the tetragonal TaTe<sub>4</sub>(100)/fcc Cu(110) interface, fit 3 was studied in r²SCAN+rVV10, where its ideal work of separation equals 1.38 J m-2, its minimum interfacial distance equals 2.56 Å and its interfacial contact potential equals 0.353 eV. Fe<sub>2</sub>N<sub>3</sub>NaSr<sub>2</sub> (space group C2/c) (under uniaxial strain of -3% in the [100] direction) was studied in HSE06 hybrid DFT, where its calculated E<sub>gap</sub> equals 1.71 eV. A neutral vacant Al site (VAl) (site 2 of 6) in Al<sub>6</sub>InN<sub>8</sub>Y (space group Pm) (simulation box of 32 atoms) was studied in TASK, where its total magnetic moment per cell equals 3 μB and its highest spin moment of any atom equals 0.562 μB. A (10-11) slab of hexagonal NiSe (outermost layer half a plane of Ni, subsurface Se) was studied in r2SCAN meta-GGA, where its perpendicular relaxation of the outermost nickel atoms away from the slab's central plane equals -1.29 Å. Within r2SCAN meta-GGA, Ca2Ir2InGa3 (space group Cm) is found to have an imaginary part of the dielectric constant due to interband transitions at 0.5 eV of 39, an imaginary part of the dielectric constant due to interband transitions at 0.75 eV of 27, an imaginary part of the dielectric constant due to interband transitions at 1 eV of 28, an imaginary part of the dielectric constant due to interband transitions at 1.25 eV of 23, an imaginary part of the dielectric constant due to interband transitions at 1.5 eV of 19 and an imaginary part of the dielectric constant due to interband transitions at 2 eV of 13. Within r²SCAN+rVV10, K<sub>2</sub>PuScTe<sub>4</sub> (space group P2/m) is found to have a distance between the nearest scandium and tellurium atoms of 2.97 Å, a distance between the nearest plutonium and tellurium atoms of 3.12 Å and a distance between the nearest potassium and tellurium atoms of 3.42 Å. a-In<sub>2</sub>O<sub>3</sub>-Ga<sub>2</sub>O<sub>3</sub>-SiO<sub>2</sub> (30 mol% Ga<sub>2</sub>O<sub>3</sub> and 18.2 mol% SiO<sub>2</sub>, balance In<sub>2</sub>O<sub>3</sub>) was studied in r²SCAN+rVV10 (remark: a learned potential made the glass), where its electronic dielectric constant equals 3.92 and its zero-frequency dielectric constant equals 13.8. Within HSE06 hybrid DFT, K2Au2ThTe4 (space group C2/m) is found to have a calculated E<sub>g</sub>^dir of 0.88 eV, a calculated band gap in the presence of spin-orbit coupling of 0.82 eV and a calculated direct band gap with SOC of 0.82 eV. trirutile CoO<sub>6</sub>Ta<sub>2</sub> was studied in r²SCAN+U and HSE06, where its wavenumber of the most intense infrared band equals 219 cm^-1, its intensity of the strongest infrared line equals 4041 km/mol, its IR intensity summed over all modes equals 13529 km/mol and its maximum polar-mode LO frequency ω<sub>LO</sub> equals 877 cm^-1. As<sub>4</sub>HfPd<sub>4</sub>TiZr (space group Pm) was studied in HSE06 with spin–orbit coupling, where its intrinsic conductivity normalised by the scattering time τ along the axis of highest σ at 300 K equals 28 ×10¹⁸ per Ω m s, its intrinsic conductivity normalised by the scattering time τ along the axis of highest σ at 600 K equals 30 ×10¹⁸ per Ω m s, its intrinsic conductivity normalised by the scattering time τ along the axis of highest σ at 900 K equals 33 ×10¹⁸ per Ω m s, its σ<sub>2</sub>/τ (undoped, 300 K) equals 17 ×10¹⁸ per Ω m s, its σ<sub>2</sub>/τ (undoped, 600 K) equals 19 ×10¹⁸ per Ω m s and its σ<sub>2</sub>/τ (undoped, 900 K) equals 21 ×10¹⁸ per Ω m s. Within DFT-LDA, Pt<sub>3</sub>Ta (space group Fmmm) is found to have a N(E) within ~0.4 eV of E<sub>F</sub> of 0.446 states/eV per atom. In experiments on LiPZn (F-43m), a = 5.76 Å. Within BEEF-vdW, LiPZn (space group F-43m) is found to have a lattice parameter a of 5.770 Å. Within Boltzmann equation in PET-MAD, on a structure that the potential relaxed and DFT didn't, BaTe<sub>2</sub>Tl<sub>2</sub> (space group R-3m) (temperature: 300) is found to have a κ<sub>C</sub>/(κ<sub>P</sub> + κ<sub>C</sub>) at 300 K (phonon BTE, ML potential) of 14.00 %, a τ<sub>4ph</sub>⁻¹/τ<sub>tot</sub>⁻¹ for heat-carrying phonons at T = 300 K (machine-learned potential, Boltzmann equation) of 13.0 %, a phonon mean free path at which the normalized cumulative κ<sub>L</sub> reaches 0.5 (BTE with an MLFF, T = 300 K) of 5.8 nm, an aa component of the lattice thermal conductivity tensor at 300 K (phonon Boltzmann equation, ML interatomic potential) of 0.67 W/m·K, a lattice contribution to the thermal conductivity along b at 300 K (Boltzmann transport, ML interatomic potential) of 0.67 W/m·K and a c-axis κ<sub>lat</sub> at 300 K from Boltzmann transport with a machine-learned force field of 0.53 W/m·K. Within r2SCAN meta-GGA, O<sub>8</sub>PbRb<sub>3</sub>Tl<sub>3</sub> (space group R-3m) is found to have an ab-plane hole mass of 2.2 m₀ and a hole mass parallel to the c-axis of 7.4 m₀. Ag<sub>3</sub>Bi (space group Pmmn) was studied in r2SCAN meta-GGA, where its single-crystal elastic constant C11 equals 118 GPa, its single-crystal elastic constant C12 equals 65.5 GPa, its single-crystal elastic constant C13 equals 69.0 GPa, its single-crystal elastic constant C22 equals 109 GPa, its single-crystal elastic constant C23 equals 62.4 GPa and its single-crystal elastic constant C33 equals 76.3 GPa. Within HSE06 hybrid DFT, NdO<sub>12</sub>Sb<sub>5</sub> (space group R-3m) (remark: 4f levels left out) is found to have a calculated E<sub>g</sub>^dir of 4.93 eV, a calculated band gap in the presence of spin-orbit coupling of 4.68 eV and a calculated direct band gap with SOC of 4.92 eV. Within r²SCAN+rVV10, the SiO<sub>2</sub>(101) [P4<sub>1</sub>2<sub>1</sub>2]/rhombohedral ZnPtF<sub>6</sub>(01-12) interface is found to have a minimum interfacial distance of 1.57 Å. In<sub>3</sub>N<sub>6</sub>Sc<sub>2</sub>Y (space group Cm) was studied in DFT (PBEsol) (remark: doubtful), where its directional harmonic mean hole mass ⟨1/m<sub>h</sub>*⟩⁻¹ equals 0.625 m₀. Within r2SCAN meta-GGA, Ni2AuIn (space group Fm-3m) is found to have a calculated band gap in the presence of spin-orbit coupling of 0.00 eV. Al<sub>4</sub>Co<sub>5</sub>Sc (space group P4/mmm) was studied in r2SCAN meta-GGA, where its mean atomic volume equals 12.2 Å³/atom. the cubic Rb<sub>2</sub>O(100)/hexagonal MoSe<sub>2</sub>(0001) interface, fit 2 was studied in r²SCAN+rVV10, where its ideal work of separation equals 0.393 J m-2, its minimum interfacial distance equals 3.36 Å and its interface dipole Δ equals -2.87 eV. Within r2SCAN meta-GGA, SbSc<sub>4</sub>Si (space group P2<sub>1</sub>/m) is found to have a distance between the nearest scandium and silicon atoms of 2.70 Å and a distance between the nearest scandium and antimony atoms of 2.89 Å. Nb<sub>8</sub>W (space group I4/mmm) was studied in r2SCAN meta-GGA, where its single-crystal elastic constant C11 equals 268 GPa, its single-crystal elastic constant C12 equals 142 GPa, its single-crystal elastic constant C13 equals 144 GPa, its single-crystal elastic constant C33 equals 269 GPa, its single-crystal elastic constant C44 equals 12.5 GPa and its single-crystal elastic constant C66 equals 15.6 GPa. the Si(111)–Hf<sub>2</sub>Ga<sub>3</sub> interface was studied in r²SCAN with HSE06 band edges (remark: this method failed its lab check), where its φ<sub>Bn</sub> equals 0.38 eV and its φ<sub>Bp</sub> equals 0.74 eV. Within r2SCAN meta-GGA, CGe<sub>6</sub>Sc<sub>10</sub> (space group P-31m) is found to have a single-crystal elastic constant C11 of 219 GPa, a single-crystal elastic constant C12 of 52.0 GPa, a single-crystal elastic constant C13 of 40.1 GPa, a single-crystal elastic constant C33 of 142 GPa, a single-crystal elastic constant C44 of 65.2 GPa and a single-crystal elastic constant C15 of 1.2 GPa. Ca3Pd7Zn2 (space group R-3m) was studied in r2SCAN meta-GGA, where its D(E<sub>F</sub>) equals 0.36 per eV per atom. Within r²SCAN with HSE06 band edges, antisite Ti on the Al sublattice (TiAl) in Al<sub>4</sub>O<sub>8</sub>Ti (space group C2/m) (Wyck. 4i, x/a = 0.24, y/b = 0, z/c = 0.63) (remark: further charges may be stable; Its formation energy is below zero at every Fermi level, so either the crystal takes up this defect in bulk, or a competing phase that would limit it isn't listed) is found to have a ZPL position for hole capture by a center of charge 0 of 3.25 eV, a relaxation energy for hole capture in charge state 0 of 0.87 eV, a mean phonon energy E<sub>ph</sub> for capture of a hole by the 0 charge state of 89 meV, a Huang–Rhys factor (lower bound) for hole capture in the 0 charge state of 9.7, a classical nonradiative hole-trapping barrier (defect charge 0 before capture) of 1.64 eV and an emission peak energy for radiative hole capture in charge state 0 of 2.39 eV. CaCl<sub>6</sub>CsNp (space group P-31c) was studied in r²SCAN+rVV10, where its unsigned on-site spin magnetic moment (Np, w/ SOC) equals 3.55 μB and its total spin magnetic moment with spin-orbit coupling equals 3.87 μB per formula unit. Within r2SCAN meta-GGA, B<sub>12</sub>H<sub>12</sub>Rb<sub>2</sub> (space group Fm-3) is found to have a wavenumber of the most intense Raman band of 2595 cm^-1, a strongest Raman peak area as % of total spectral area of 30, a Raman efficiency (strongest line) of 210 ×10⁻⁹ per cm per sr, a Raman scattering efficiency integrated over the whole spectrum of 700 ×10⁻⁹ per cm per sr and a Tr(ε<sub>∞</sub>)/3 of 2.49. Within PBEsol+DMFT, C11b PdZr<sub>2</sub> (shear strain of +3% between the [110] and [001] directions) is found to have a largest long-lived d-shell local moment in the paramagnetic state of 0.023 μB, a maximum instantaneous local moment of a d shell of 0.796 μB and a QP mass enhancement of 1.010. Au<sub>4</sub>CuSrZn<sub>2</sub> (space group R-3m) was studied in r2SCAN meta-GGA, where its ρλ product along the least favorable axis equals 46.6 ×10⁻¹⁶ Ω m². Within r2SCAN meta-GGA, Cu<sub>2</sub>La<sub>3</sub>P<sub>4</sub>Zn<sub>2</sub> (space group P-3m1) is found to have a free-carrier plasma frequency of 3.01 eV, a Fermi velocity v<sub>F</sub> (rms) of 3.17 ×10⁵ m/s, a ρ<sub>0</sub> × λ of 19.1 ×10⁻¹⁶ Ω m², a lowest Drude plasma frequency of 1.93 eV, a largest intraband plasma frequency of 3.42 eV and a resistivity scaling figure of merit ρλ for the best axis of 15.5 ×10⁻¹⁶ Ω m².